Calculated properties

Task: estimate the DFT-PBEsol result for neutral v_N (site 2 of 4) in tin nitride Sn3N4 (P31c) (28-atom host supercell, N-rich regime).
Answer: formation energy 1.21 eV

Task: estimate the DFT-HSE06 result for Hf3As2S4 (P-3m1).
Answer: theoretical electronic band gap 0.00 eV

Q: What does DFT-PBEsol give for beta1-Cu3Al (Fm-3m)?
A: The lowest Γ-point phonon frequency excluding acoustic modes (imaginary reported as negative) is 161.6 cm-1.

Q: What does DFT-r2SCAN give for Mg3Hg2In (Pmma)?
A: The crystal density is 7.68 g/cm3, the E_compound − E_competing phases is 7 meV atom⁻¹, the cohesive energy per atom is 1.60 eV per atom and the N(EF) is 0.29 per eV per atom.

Task: estimate the a learned potential, Reuss's bound at 300 K, on a structure that the potential relaxed and DFT didn't result for MoNi3Al4 intermetallic (Im-3m).
Answer: KR (300 K, MLIP) 155.7 GPa

Task: estimate the DFT-r2SCAN result for the thorium copper silicide ThCuSi (P-6m2).
Answer: net spin moment 0.19 μ_B/atom

Task: estimate the DFT-r2SCAN result for MgMnBi intermetallic (P21/m).
Answer: net spin moment 0.00 μ_B/atom

Task: estimate the DFT-r2SCAN result for Ac2PtSi3 (P6/mmm).
Answer: theoretical electronic band gap 0.00 eV

Task: estimate the DFT-r2SCAN result for BN (P-6m2) (-4.5% biaxial strain in the (0001) plane).
Answer: effective mass of electrons 0.69 m_0

Task: estimate the DFT-PBEsol result for In2AlSbAs2 (I-4m2).
Answer: volume per atom 28.2 Å³ per atom

Task: estimate the DFT-r2SCAN result for Ag2Hg intermetallic (Immm).
Answer: enthalpy of formation 0.03 eV per atom

Q: What does DFT-PBEsol give for B3 BeTe ((001)-plane biaxial strain: +2.25%, cell clamped out of plane) (remark: without LO-TO splitting)?
A: The highest-frequency Γ mode without LO–TO splitting is 444 cm-1.
Experimentally, BeTe (F-43m) has a highest zone-centre phonon of 461 cm⁻¹ (film, Raman scattering).